Simulation summary

Q: What does DFT-r2SCAN give for Cd1 F9 Sc1 Zr1 (space group #156)?
A: The volume is 18.1 Å³ per atom.

Task: estimate the DFT-HSE06 result for Ag1 Cs1 Te1 (space group #194).
Answer: computed band gap 1.47 eV

Task: estimate the DFT-PBEsol result for L21 MnCo2Si(110) (5.9 Å film).
Answer: surface energy 2.48 J/m²

Q: What does r2SCAN+rVV10 give for S25 Se3 V14 (space group #143) (remark: the magnetic order is undecided)?
A: The largest atomic moment is 0.93 μB, the magnetisation is 0.00 T and the lead of parallel spins over the best other order is -2 meV per magnetic atom.

When BN (phase not stated) at ambient pressure is measured, the Young's modulus is 33.9 GPa (ceramic, 296 K, hot-pressed, perpendicular orientation). When BN (zincblende, F-43m) at ambient pressure is measured, the shear modulus is 399 GPa (single crystal, Brillouin scattering).
Q: What does DFT-PBE give for wurtzite boron nitride (at 16 GPa)?
A: The shear modulus (Hill average) is 410.0 GPa, the Young's modulus (Hill average) is 933.0 GPa, the elastic constant C11 is 1025 GPa, the elastic constant C12 is 171.5 GPa and the elastic constant C13 is 83.34 GPa.

Task: estimate the r2SCAN+U result for Co2 F6 Pd1 (space group #162).
Answer: computed least direct gap 2.29 eV

In the lab, LuGa3 (Pm-3m) shows a volume of 18.11 Å³/atom (diffraction).
Task: estimate the DFT-PBE result for LuGa3 (space group Pm-3m).
Answer: volume 18.7 Å³ per atom

Q: What does DFT-r2SCAN give for Ba9 Hf1 O27 Sn8 (space group #148)?
A: The volume is 14.2 Å³ per atom.

Task: estimate the r2SCAN+rVV10 result for D022-TiGa3 (space group #139).
Answer: field gradient Vzz at Ga 10.81 10²¹ V/m², asymmetry η of the gradient at Ga 0.00, quadrupole resonance frequency of ⁶⁹Ga 22.34 MHz and quadrupole coupling of ⁶⁹Ga 44.69 MHz

As measured, LaNbO4 (monoclinic fergusonite, C2/c) has a band gap of 4.35 eV (powder, UV-vis diffuse reflectance).
Task: estimate the DFT-HSE06 result for LaNbO4 (lanthanum niobate) (space group #36).
Answer: computed least direct gap 4.62 eV

Q: What does DFT-HSE06 give for Rb2CeO3 (space group C2/m)?
A: The computed least direct gap is 4.08 eV.

Q: What does DFT-r2SCAN give for Be4 Ir3 (space group #148)?
A: The formation energy is -0.57 eV per atom.